DFT results

Q: What does PBEsol+U give for the (100) facet of As₂BaMnO₈ (space group C2/m, no. 12) (8.1 Å slab) (remark: not the ground state)?
A: The net magnetic moment μ is 0.09 μB per atom.

Task: estimate the r2SCAN result for Sc6Co2In (space group Immm).
Answer: relative change in magnetic moment per unit volumetric strain, (dM/M)/(dV/V) 6.07 and K 73.6 GPa

Q: What does r2SCAN give for CoFe₁₄Si (space group Cmmm, no. 65)?
A: The bulk modulus B is 177 GPa.

Task: estimate the B1WC result for Al2PBi (space group I-42d).
Answer: calculated E_gap 1.58 eV

Task: estimate the rev-vdW-DF2 result for Al₅Co₂Ni₂Pt (space group P4mm, no. 99).
Answer: DOS within ~0.4 eV of EF 0.471 states/eV per atom

Task: estimate the r2SCAN result for inverse spinel magnesium gallium oxide (space group Imma, no. 74).
Answer: electron–LO-phonon coupling constant αe 1.26, polaron binding energy for electrons 102 meV, electron polaron mass 0.36 m_e, Fröhlich polaron coupling constant for holes 3.94, stabilisation energy of the hole polaron 336 meV and mean LO phonon frequency ωLO 80 meV

Task: estimate the r2SCAN result for BaGaSr₂ (space group I4/mmm, no. 139).
Answer: formation energy -0.21 eV atom⁻¹

Q: What does HSE06 with spin–orbit coupling give for BaGe₃Mg₄ (space group P4/mmm, no. 123)?
A: The undoped conductivity σ divided by scattering time τ at 300 K is 16 ×10¹⁸ per Ω m s, the undoped conductivity σ divided by scattering time τ at 600 K is 21 ×10¹⁸ per Ω m s and the undoped conductivity σ divided by scattering time τ at 900 K is 27 ×10¹⁸ per Ω m s.

Task: estimate the r2SCAN result for O₆ReSr₂Tm (space group Fm-3m, no. 225) (remark: 4f moments left out).
Answer: relative change in magnetic moment per unit volumetric strain, (dM/M)/(dV/V) 0.08 and K 166 GPa

Q: What does HSE06 give for Li on Zn's site in Ba2ZnO3 (space group C2/c)?
A: The transition level (+1/−1) above Ev is 0.73 eV and the transition level (+1/−1) below Ec is 3.68 eV.

Task: estimate the r2SCAN result for Ag₂CuPd₈ (space group C2/m, no. 12).
Answer: formation energy -0.03 eV atom⁻¹

Task: estimate the r2SCAN+rVV10 result for Sn-119 Moessbauer spectrometry of Se₃SnSr (space group P2₁/c, no. 14).
Answer: Sn isomer shift relative to CaSnO₃ or SnO₂ 1.55 mm/s, Sn Mössbauer ΔEQ 0.65 mm/s, Vzz at the Sn nucleus -7.67 ×10²¹ V/m² and (Vxx − Vyy)/Vzz at the Sn site 0.34

Q: What does r2SCAN give for AlCaN (space group P4/nmm, no. 129)?
A: The energy width of the hyperbolic regime is 1.51 eV, the C* is 16, the CIELAB L* is 60, the color coordinate a* is 16, the CIE 1976 colour parameter b* is -2 and the lowest plasma energy ħω_p over all polarisations is 1.15 eV.

Task: estimate the r2SCAN result for Ba3Tm4O9 (space group R32).
Answer: bulk modulus B 118 GPa

Task: estimate the HSE06 with spin–orbit coupling result for the interface of InₓGa₁₋ₓAs (x = 0.6875) with In₀.₃₇₅Al₀.₆₂₅As₀.₈₁₂₅P₀.₁₈₇₅ (substrate: In₀.₅Al₀.₅As(001)).
Answer: electron barrier from In₀.₆₈₇₅Ga₀.₃₁₂₅As into In₀.₃₇₅Al₀.₆₂₅As₀.₈₁₂₅P₀.₁₈₇₅ 0.875 eV, hole barrier from In₀.₆₈₇₅Ga₀.₃₁₂₅As into In₀.₃₇₅Al₀.₆₂₅As₀.₈₁₂₅P₀.₁₈₇₅ 0.388 eV, calculated Eg(In₀.₆₈₇₅Ga₀.₃₁₂₅As) 0.479 eV and calculated Eg(In₀.₃₇₅Al₀.₆₂₅As₀.₈₁₂₅P₀.₁₈₇₅) 1.74 eV

Q: What does r2SCAN+rVV10 give for a Rh(111) (Fm-3m)/TaC(100) (Fm-3m) stack?
A: The W_sep is 3.56 J/m2, the shortest interatomic distance across the interface is 2.10 angstrom and the contact potential difference Φ(Rh) − Φ(TaC) is 1.68 eV.

Q: What does HSE06 give for tetragonal SrTiO3 (space group I4/mcm) (+1.2% shear strain between [110] and [001])?
A: The calculated E_gap is 3.38 eV.
Experiment gives unstrained SrTiO3 (perovskite, I4/mcm) a band gap of 3.26 eV (single crystal, 3 K, optical absorption).

Task: estimate the HSE06 result for Ag₂BeS₄Sn (space group I-4, no. 82).
Answer: high-frequency dielectric constant 6.07, index of refraction (n) 2.46, optical birefringence 0.036, sub-bandgap reflectance 0.179 and clamped-ion polarisability 25.5 Å³ per formula unit

Task: estimate the r2SCAN result for MgTiZr₂ (space group P4/mmm, no. 123).
Answer: formation energy 0.01 eV atom⁻¹

Q: What does MACE-MPA-0 (machine-learned potential) give for Al₂Co₃Cu (space group P4mm, no. 99) (biaxially strained by -1.5% in the (001) plane)?
A: The frequency of the lowest Γ-point optical mode (negative values denote imaginary frequencies) is 118.4 cm^-1.

Task: estimate the PET-OMat-S (machine-learned potential) result for Al₃AsGaN₂Sb (space group Cm, no. 8) (remark: doubtful: the cell and its end members may not have kept one structure).
Answer: mixing energy relative to GaAl₃N₂Sb₂ and GaAl₃N₂As₂ in the Cmm2 structure 21.91 meV atom⁻¹

Q: What does HSE06 give for FeH₆O₁₂P₃ (space group R-3c, no. 167)?
A: The magnitude of the largest Fe magnetic moment within atomic spheres is 4.14 μ_B.

Task: estimate the r2SCAN shifted to the HSE06 gap result for barysilite-type O₇Pb₃Si₂.
Answer: RI at 589 nm (polarization ⊥ c) 2.03 and index of refraction along c at a wavelength of 589 nm 2.02
When O7Pb3Si2 (R-3c) is measured, the refractive index is 2.07 (barysilite, at 589 nm, in the basal plane) and the refractive index is 2.05 (barysilite, at 589 nm, along c).

Task: estimate the the RPA on the spins' coupling (on r2SCAN+U's orbitals) result for CaFe₃O₁₂Si₄ (space group C2, no. 5) (remark: too small to rank the orders).
Answer: RPA energy gain of ferromagnetic over antiparallel alignment -1 meV per magnetic atom

Task: estimate the r2SCAN+U result for B₂CeO₆Rb₃ (space group P-3m1, no. 164).
Answer: effective mass of electrons in the (001) plane 0.67 m_e and effective electron mass in the c direction 0.44 m_e

Task: estimate the r2SCAN with spin–orbit coupling result for chalcopyrite AGS.
Answer: S (undoped, 900 K) -689 uV/K

Task: estimate the rSCAN result for RbTaOBr4 (space group C2) (remark: doubtful: it includes the strain energy of another functional's geometry).
Answer: formation energy -1.86 eV atom⁻¹

Q: What does r2SCAN shifted to the HSE06 gap give for Ba₃Ge₂O₈Sr (space group P-3m1, no. 164)?
A: The long-wavelength limit of the optical refractive index n∞ is 1.80, the high-frequency dielectric constant is 3.26, the n(589 nm) is 1.83, the static electronic birefringence is 0.065, the birefringence at 589 nm is 0.068 and the Abbe's number is 45.

Task: estimate the r2SCAN with spin–orbit coupling result for p-type transport in Ba₂GaS₅Y (space group P-1, no. 2).
Answer: 300 K Seebeck coefficient when doped to 1e+18 carriers per cubic centimeter 515 uV/K, 300 K Seebeck coefficient when doped to 1e+19 carriers per cubic centimeter 319 uV/K, 300 K Seebeck coefficient when doped to 1e+20 carriers per cubic centimeter 144 uV/K and 300 K Seebeck coefficient when doped to 1e+21 carriers per cubic centimeter 47 uV/K

Q: What does r2SCAN give for the (110) facet of chromium disilicide (space group I4/mmm, no. 139) (NM calculation)?
A: The work function is 4.16 eV.
Measurements on CrSi2 (P6222) find a work function of 3.7 eV.

Q: What does r2SCAN give for SrIr (space group Cmcm)?
A: The intensity reflection coefficient at 450 nm is 38 %, the intensity reflection coefficient at 550 nm is 40 %, the intensity reflection coefficient at 633 nm is 35 % and the intensity reflection coefficient at 650 nm is 34 %.

Task: estimate the r2SCAN+rVV10 result for amorphous As24Sb7Se69 (remark: a learned potential made the glass).
Answer: relative permittivity εr (static) 15.8